[r2SCAN+rVV10] Mo3Se2S4 (P3m1): energy above the ground-state hull = 20 meV/atom, atomization energy per atom = 4.86 eV per atom, mass per unit volume = 5.44 g/cm3
[r²SCAN] Rh2IrGe4 (C2/m): average partial charge on rhodium by Bader partitioning = -0.50 e, average partial charge on iridium by Bader partitioning = -0.83 e, average partial charge on germanium by Bader partitioning = 0.46 e
[HSE06+D3(BJ)] ordered InGaS0.5Se2.5 (Cm): theoretical band-gap energy = 1.05 eV
[HSE] CuRbF3 (I4/mcm): ε_inf = 2.41, index of refraction = 1.55, Δn = 0.036, below-gap reflectance = 0.047, electronic polarisability = 5.42 Å³ per formula unit
[r2SCAN+rVV10] CoCr5V6 (Immm): net spin moment = 0.17 Bohr magnetons per atom
[r²SCAN] miassite (Rh17S15): B0 = 174 GPa
[r²SCAN] Ruddlesden–Popper Nb2SrLi2O7 (I4/mmm): ratio of bulk to shear moduli (K/G) = 1.55, longitudinal sound velocity = 6.76 km s⁻¹, shear-wave speed cs = 3.98 km s⁻¹, average speed of sound = 4.41 km s⁻¹, Debye characteristic temperature = 578 K, amorphous limit of the lattice thermal conductivity = 1.6 W/m·K
[r2SCAN+rVV10] TeSe2 (P2): effective electron mass at 19° to the a* axis = 0.14 m_e, electron effective mass along the b axis = 0.24 m_e, electron effective mass in a direction tilted 19 degrees from the c axis = 0.28 m_e
[DFT-LDA] gray Se, (0001)-plane biaxial strain: +1.5% (remark: doubtful: it relaxed to a cell whose proportions differ from the given one's by over 8%): V/N = 23.3 Å³ per atom [measured: unstrained Se (P3121): volume 26.10 Å³/atom (diffraction)]
[HISS] Cr7Nb6(10-11) surface (R-3m), 4.2 Å thick film (remark: doubtful: it includes the strain energy of another functional's geometry): surface energy = 2.94 J/m^2
[r²SCAN] PdS2 (P2_1/c): band gap Eg neglecting spin-orbit coupling (r2SCAN) = 0.69 eV [measured: PdS2 (Pbca): band gap 0.7 eV]
[r2SCAN+SOC] Zn4O3S (I-42m), electron carriers: Seebeck coefficient at 900 K and a carrier concentration of 1e+18 cm⁻³ = -426 uV/K, Seebeck coefficient at 900 K and a carrier concentration of 1e+19 cm⁻³ = -236 uV/K, Seebeck coefficient at 900 K and a carrier concentration of 1e+20 cm⁻³ = -88 uV/K
[r2SCAN+U] CrAlF6(01-12) surface (R-3), terminated by F over 2 F: surface energy = 0.87 J/m^2
[TASK] Ca2PI (P-3m1): theoretical Eg^dir = 2.585 eV
[GW (G0W0 from r2SCAN)] HfMgO3 (R-3): theoretical smallest direct gap = 7.62 eV, Z_VBM = 0.79, Z_CBM = 0.84, theoretical E_gap with SO coupling = 7.59 eV, theoretical minimum vertical band gap in the presence of SOC = 7.59 eV
[r²SCAN] GaMo6Si (Pm-3): 11 component of the elastic stiffness tensor in Voigt notation = 481 GPa, 12 component of the elastic stiffness tensor in Voigt notation = 140 GPa, 44 component of the elastic stiffness tensor in Voigt notation = 118 GPa
[r2SCAN with HSE06 band edges] tetragonal BaTiO3 (P4mm), Ru on Ba's site (remark: further charges may be stable; By its imaginary polar vibration the perfect crystal would distort at 0 K, and these numbers are for the undistorted form): ZPL (e⁻ capture at q = +4) = 1.75 eV
[HSE06+SOC] Rb2S2 (P-62m), electron carriers: Seebeck coefficient at 600 K and a carrier concentration of 1e+18 cm⁻³ = -551 uV/K, Seebeck coefficient at 600 K and a carrier concentration of 1e+19 cm⁻³ = -354 uV/K, Seebeck coefficient at 600 K and a carrier concentration of 1e+20 cm⁻³ = -175 uV/K, Seebeck coefficient at 600 K and a carrier concentration of 1e+21 cm⁻³ = -80 uV/K
[Meep, on r2SCAN+U with the gap of HSE06] Ta2Ti2Cu3O12 (Pn-3): ER of the wire-grid polarizer (WGP) at 193 nm = 52.0 dB, WGP transmission T (λ = 193 nm) = 28 %
[r2SCAN+rVV10 shifted to the HSE06 gap] RbNa2CuS2 (I4/mmm): ordinary index no at 589 nm (E ⊥ c) = 1.87, index of refraction for c-polarized light (589 nm) = 2.04
[r2SCAN+rVV10] PdCuBiTe3 (P2_12_12_1): theoretical minimum vertical band gap in the presence of SOC = 0.34 eV
[r²SCAN] ordered Ba0.5Sr0.5ZnOTe (P3m1), absolute temperature 300 K: κL along a in a single 100 nm grain = 3.5 W/m·K, b-axis lattice thermal conductivity of a single 100 nm grain = 3.5 W/m·K, intragranular κ_lat along the c axis (grain size 100 nm) = 1.1 W/m·K
[r²SCAN] PtYGe2 (Cmcm): absorption cross section per unit volume of a small sphere in water from 400 to 700 nm = 16 μm²/μm³, absorption cross section per unit volume of a small sphere in water from 700 to 1350 nm = 6.2 μm²/μm³
[r2SCAN+U+rVV10] V2BF10 (P1): net spin moment = 0.00 Bohr magnetons per atom
[r²SCAN] Ti2InGa (P4/mmm): resistivity–mean free path product along the worst axis = 14.3 ×10⁻¹⁶ Ω m²
[r²SCAN] Mo6W (I4/mmm): absorption cross section per unit volume of a small sphere in water from 400 to 700 nm = 8.9 μm²/μm³, absorption cross section per unit volume of a small sphere in water from 700 to 1350 nm = 4.7 μm²/μm³
[GGA-PBEsol] MgNiGaO4 (Imma), +1% biaxial strain in the (100) plane, other dimensions held: density of states within about 0.4 eV of the Fermi energy = 0.248 states/eV per atom, spin polarization near the Fermi level = 60.65 %, largest local spin magnetic moment μ_spin = 0.729 Bohr magnetons, strain energy Es = 2.403 meV/atom, ⟨σ∥⟩ (tension positive) = 4.267 GPa
[r2SCAN+rVV10] SrK8Te6 (I-42m): Sr quadrupolar coupling magnitude = 42.3 MHz, maximum strontium nuclear quadrupole resonance (NQR) frequency = 7.04 MHz
[PET-OMat-S (machine-learned potential)] Zn2Sn2AsSb3 (C2): V/N = 31.1 Å³ per atom
[r²SCAN] Mn5CrV4 (P4/mmm): ⟨V_Bader⟩(V) = 11.8 Å³, ⟨V_Bader⟩(Cr) = 13.4 Å³, ⟨V_Bader⟩(Mn) = 14.9 Å³
[r2SCAN+SOC] TiV3 (Cmcm): orbital contribution to the Ti magnetic moment with spins oriented along the c axis = -0.006 Bohr magnetons
[r²SCAN] Mg4SrS5 (C2/m): static dielectric constant ε0 = 18.5